First-principles data

formula  space group  case  method  remark  result  measured
Nb2Fe3Ga  P6_3/mmc  -  r2SCAN  -  density 8.45 g/cm³; energy above competing phases 6 meV/atom; cohesive energy 5.13 eV/atom; states at Fermi level 0.98 per eV per atom  -
V2Se9(110) on InGaN2(100) [wurtzite (11-20)]  -  -  r2SCAN+rVV10  -  work of separation 0.935 J/m²; shortest distance across 1.76 Å; interface dipole 0.636 eV  -
InSbTe3  P2_1/m  -  r2SCAN + SOC  The undoped crystal's own electrons and holes change the coefficient by 10 μV/K or more up to 10²⁰ per cm³ at 300 K, up to 10²¹ at 600 K and up to 10²¹ at 900 K, and the second set's often at heavier doping and lower temperature too. Those values, of which some even have their sign reversed, hang on the overlap, and on giving electrons and holes the same relaxation time. r2SCAN can close a real gap. HSE06 gives these bands no gap  undoped Seebeck coefficient (third, 300 K) 17 μV/K; undoped Seebeck coefficient (third, 600 K) 1 μV/K; undoped Seebeck coefficient (third, 900 K) -23 μV/K  -
NdBe13  Fm-3c  -  r2SCAN  -  mean Bader charge (Nd) 1.39 e; mean Bader charge (Be) -0.11 e  -
β-HgS  F-43m  sulfur self-interstitial (S_{i}), defect formation energy minimized over growth conditions  r2SCAN+rVV10 with HSE06 band edges  further charges may be stable  formation energy with Fermi level in mid gap 1.04 eV  -
Y3Au4Ga7  C2/m  -  r2SCAN  -  states at the Fermi level 0.28 per eV per atom  -
W4MoCr  P4/mmm  -  r2SCAN  -  bulk modulus 302 GPa  -
Tb3CoGaS7  P6_3  -  r2SCAN  -  distance to the next valence band of its spin 0.01 eV  -
Cs5TcO4F2  Amm2  -  r2SCAN+rVV10  -  field gradient Vzz (Tc) -3.28 ×10²¹ V/m²; field gradient's asymmetry (Tc) 0.25; quadrupole coupling size (Tc) 10.2 MHz; highest NQR line (Tc) 1.70 MHz; field gradient Vzz (F) 0.99 ×10²¹ V/m²; field gradient's asymmetry (F) 0.43  -
rhombohedral GeTe  -  manganese interstitial (Mn_{i})  r2SCAN+rVV10 with HSE06 band edges  further charges may be stable  zero phonon line (electron capture at charge +2) 0.41 eV; relaxation energy (electron capture at charge +2) 0.13 eV; mean phonon energy (electron capture at charge +2) 12 meV; emission peak if radiative (electron capture at charge +2) 0.27 eV  -
Ir6SnGe  P4/nbm  -  r2SCAN  -  density of states within about 0.4 eV of the Fermi level 0.620 states/eV per atom; energy relative to the I-42m order -7.596 meV/atom  -
LiPdH3  Pm-3m  -  r2SCAN  -  volume 8.4 Å³/atom  -
Na3SrEu2Bi3  Amm2  -  r2SCAN+rVV10  -  theoretical least direct gap 0.20 eV; theoretical band gap with spin-orbit coupling 0.07 eV  -
Y7IrS5  Cmc2_1  -  r2SCAN  -  net spin moment (with spin-orbit coupling) 0.34 μB per formula unit  -
Mg2ZnSSe2  Cmc2_1  antimony dopant on a selenium site (Sb_{Se}), substitution level 1/16  WC  -  net spin moment of the cell 1 μB; largest spin moment on one atom 0.247 μB  -
Na3Cr2USe6  C2/m  -  HSE06  -  theoretical band gap 0.08 eV  -
HfZr2Ti  I-4m2  -  r2SCAN  -  volume 21.6 Å³/atom  -
PbZn2SiN4  Pmn2_1  (110) surface plane  r2SCAN  -  surface energy 1.46 J/m2  -
La5Si3N9  Cmce  (001) surface plane, a half layer of La2N4 termination above Si  r2SCAN  -  surface energy 1.62 J/m2  -
Mg2Ta2O7  C2/m  -  r2SCAN  -  hole mass (harmonic mean over directions) 1.567 m_e; median energy of the optical transitions 9.217 eV  -
PbZnTe2  R3m  +2% biaxial strain in the (0001) plane  evGW0@r2SCAN  -  theoretical smallest direct gap 1.410 eV  -
Ba3(PO4)2  R-3m  -  r2SCAN  -  volume 14.7 Å³/atom  volume 14.54 Å³/atom (diffraction)
CsPrS2  R-3m  hydrogen interstitial (H_{i}), defect formation energy minimized over growth conditions  r2SCAN+rVV10 with HSE06 band edges  -  formation energy with Fermi level at valence band top (charge +1) -0.20 eV; formation energy with Fermi level at valence band top (charge -1) 3.98 eV  -
TiSb  P6_3/mmc  -  r2SCAN  -  states at Fermi level with spin-orbit coupling 0.49 per eV per atom  -
Fr2P2S6  Immm  -  r2SCAN+rVV10  -  mean Bader basin volume (Fr) 40.6 Å³; mean Bader basin volume (P) 10.3 Å³; mean Bader basin volume (S) 34.0 Å³  -
AlB2-type ZrB2  -  boron diffusion via vacancies, path: the easiest  r2SCAN on a learned potential's paths  -  migration barrier 2.00 eV  -
ZnNiMnF6  P-31c  -  r2SCAN+U  -  magnetisation 0.33 T  -
FeCoP6  C2/m  -  r2SCAN  -  net magnetic moment 0.00 μB/atom  -
LiMnCr2F8  Cmm2  -  r2SCAN+U  -  energy above hull 24 meV/atom; density 3.73 g/cm³  -
ScSbSe3  R3m  vacant selenium site (Va_{Se}), Wyckoff site 3a, x = 0, y = 0, z = 0.82  r2SCAN+rVV10 with HSE06 band edges  further charges may be stable  transition level above valence band (+2/-2) 0.06 eV; transition level below conduction band (+2/-2) 1.18 eV  -
Sc3BN  R-3m  -  r2SCAN  -  net magnetic moment 0.00 μB/atom  -
LuInBr6  C2  -  r2SCAN+rVV10  -  nearest neighbours (In–Br) 2.69 Å; nearest neighbours (Lu–Br) 2.74 Å  -